DFT results

Calculations on rhombohedral LiTl2V3F12 (space group No. 166) with HSE yield a computed Eg^dir of 3.10 eV and a computed E_gap with SO coupling of 3.10 eV.
Calculations on orthorhombic GdSn2 (space group No. 63) with r²SCAN yield a logarithmic volume derivative of the magnetic moment of 0.03 and a bulk modulus of elasticity of 58.4 GPa.
Calculations on monoclinic CsHg5Cl11 (space group No. 12) with r2SCAN+rVV10 yield an energy above the ground-state hull of 0.0 meV/atom, a cohesive energy of the solid of 2.16 eV/atom, a calculated density of 5.38 g cm⁻³ and a formation enthalpy with spin-orbit coupling of -1.042 eV/atom.
Calculations on rhombohedral V2Pd2N (space group No. 166) with r²SCAN yield a calculated density of 9.01 g cm⁻³, a decomposition energy ΔEd (compound minus competing phases) of 58 meV/atom, a cohesive energy of the solid of 5.14 eV/atom and an electronic density of states at the Fermi level N(EF) of 1.01 per eV per atom.
With r²SCAN, we obtain for YScHf2P4 (space group P2/m) a Drude plasma frequency of 5.18 eV, a root mean square (RMS) electron velocity on the Fermi surface of 7.45 ×10⁵ m/s, a ρ0 × λ of 14.4 ×10⁻¹⁶ Ω m², a minimum plasma frequency of 4.99 eV, a maximum Drude plasma frequency of 5.36 eV and a resistivity–mean free path product along the best axis of 13.6 ×10⁻¹⁶ Ω m².
Calculations on a Sb-on-Ge substitution (Sb_Ge) in orthorhombic GeS2 (space group No. 43) (16b lattice site, (x, y, z) = (0.12, 0.11, 0.27), growth limit where this defect forms most easily) with r2SCAN+rVV10 with HSE06 band edges yield a charge-state +1 formation energy (EF at the VB maximum) of -0.39 eV, a charge-state 0 formation energy (EF at the VB maximum) of 1.31 eV and a charge-state -1 formation energy (EF at the VB maximum) of 3.38 eV.
With r²SCAN, we obtain for hexagonal Hf2RuGa3 (space group No. 194) a bulk elastic modulus of 161 GPa.
Calculations on cubic Cs7NaPb8 (space group No. 205) (temperature: 300) with Boltzmann equation in r2SCAN+rVV10 yield an average lattice thermal conductivity at 300 K (r2SCAN+rVV10) of 0.14 W/mK, a smallest eigenvalue of the κL tensor at 300 K (r2SCAN-BTE) of 0.14 W/mK, a ratio of maximum to minimum directional lattice thermal conductivity at 300 K from the Boltzmann transport equation with the r2SCAN functional of 1.00, a mean fractional phonon linewidth at T = 300 K from r²SCAN Boltzmann transport calculations of 5.88 % and a ratio of coherence conductivity κc to total lattice thermal conductivity κL at 300 K (BTE with the r2SCAN functional) of 45.40 %.
Calculations on hexagonal Zr5CuGe3 (space group No. 193) with r²SCAN yield a germanium 4p occupation number per atom of 3.1 and a band center ε_4p − EF of occupied Ge states of -2.68 eV.
With HSE, we obtain for tetragonal SrUP2S8 (space group No. 135) a computed band-gap energy of 2.6 eV.
Calculations on orthorhombic Ca3Mg4Si4 (space group No. 71) with r²SCAN yield a shear modulus of elasticity of 44.1 GPa, an elastic modulus of 105 GPa, a Poisson ratio of 0.19, a calculated density of 2.27 g cm⁻³, a bulk modulus of elasticity of 55.2 GPa and a universal elastic anisotropy index of 0.32.
Calculations on cubic SnO2 (space group No. 205) with r²SCAN yield an average volume per atom of 11 Å³/atom. As measured, SnO2 (P42/mnm) has a volume of 11.91 Å³/atom (diffraction).
With PET-OMat-S+D3(BJ) (machine-learned potential), we obtain for tetragonal Sc3GaN4 (space group No. 139) (pressure: 7.5 GPa) a lowest q = 0 optical phonon frequency ν_opt (minus sign if imaginary) of 130.3 cm^-1.
With r²SCAN, we obtain for KCl4F5 (space group I4/m) a net magnetic moment μ of 0.0 Bohr magnetons per atom.
Calculations on orthorhombic GdBiCr2O8 (space group No. 44) with r2SCAN+U yield a maximum on-site magnetic moment of 6.87 μB, a magnetisation μ0M of 0.35 T and an energetic preference for ferromagnetism over the lowest-lying alternative ordering of -2 meV per magnetic atom.
Calculations on monoclinic Hf2CuP (space group No. 11) with r²SCAN (remark: metallic, and in good metals electrons carry most of the heat) yield a K/μ of 1.63, a longitudinal sound velocity vL of 5.14 km s⁻¹, a transverse sound velocity of 2.99 km s⁻¹, a mean sound velocity vm of 3.31 km s⁻¹, a Debye temperature of 388 K and a minimum lattice thermal conductivity κ_min of 0.96 W/mK.
Calculations on orthorhombic Co2AsP (space group No. 31) with r²SCAN yield an EFG Vzz (As) of 10.2 ×10²¹ V/m², an electric field gradient asymmetry η at the arsenic nucleus of 0.96, an unsigned quadrupole coupling constant (QCC) of As of 76.8 MHz, a highest As NQR frequency of 43.9 MHz, an EFG Vzz (P) of 4.61 ×10²¹ V/m² and an electric field gradient asymmetry η at the phosphorus nucleus of 0.67.
With r²SCAN, we obtain for monoclinic CdSiO3 (space group No. 15) a splitting of the top two valence bands of 0.00 eV.
With r²SCAN, we obtain for ZrCoZnIn (space group F-43m) an indium 5s occupation number per atom of 1.2, a band center ε_5s − EF of occupied In states of -7.21 eV, an indium 5p occupation number per atom of 2.9 and a band center ε_5p − EF of occupied In states of -3.62 eV.
With r2SCAN shifted to the HSE06 gap, we obtain for SrHgBe2F8 (space group C2/m) a refractive index along the b axis at 589 nm of 1.46, a refractive index at 589 nm in a direction 24° from the a axis of 1.47 and a principal index of refraction at λ = 589 nm with vibration direction 27° from c of 1.49.
With r²SCAN, we obtain for cubic MgPdAgAu (space group No. 216) an average volume of magnesium atoms by Bader partitioning of 5.7 Å³, an average volume of palladium atoms by Bader partitioning of 20.6 Å³, an average volume of silver atoms by Bader partitioning of 16.6 Å³ and an average volume of gold atoms by Bader partitioning of 23.6 Å³.
Calculations on monoclinic In2GaF5 (space group No. 15) with r2SCAN+rVV10 yield an indium 5s occupation number per atom of 1.6, a DOS-weighted average of E − E_VBM over occupied In 5s states of -1.76 eV, an indium 5p occupation number per atom of 0.6, a DOS-weighted average of E − E_VBM over occupied In 5p states of -3.44 eV, a gallium 4s occupation number per atom of 0.4 and a DOS-weighted average of E − E_VBM over occupied Ga 4s states of -8.34 eV.
With r²SCAN, we obtain for cubic Zr3TaC4 (space group No. 221) a Drude plasma frequency of 5.03 eV, a root mean square (RMS) electron velocity on the Fermi surface of 7.88 ×10⁵ m/s and a ρ0 × λ of 15.4 ×10⁻¹⁶ Ω m².
With HSE06+D3, we obtain for tetragonal pentaerythritol (C5H12O4) an average volume per atom of 7 Å³/atom. As measured, C5H12O4 (I-4) has a volume of 7.49 Å³/atom (15 K, diffraction).